DFT results

- rocksalt lanthanum mononitride: r2SCAN B0 131 GPa [experiment: bulk modulus 135.5 GPa (powder, high-pressure XRD)]